DFT results

At the optB86b-vdW level, orthorhombic holmium cobaltite (HoCoO₃) (Pnma) shows a volume of 10 Å³/atom. In the lab, it shows a volume of 10.27 Å³/atom (diffraction).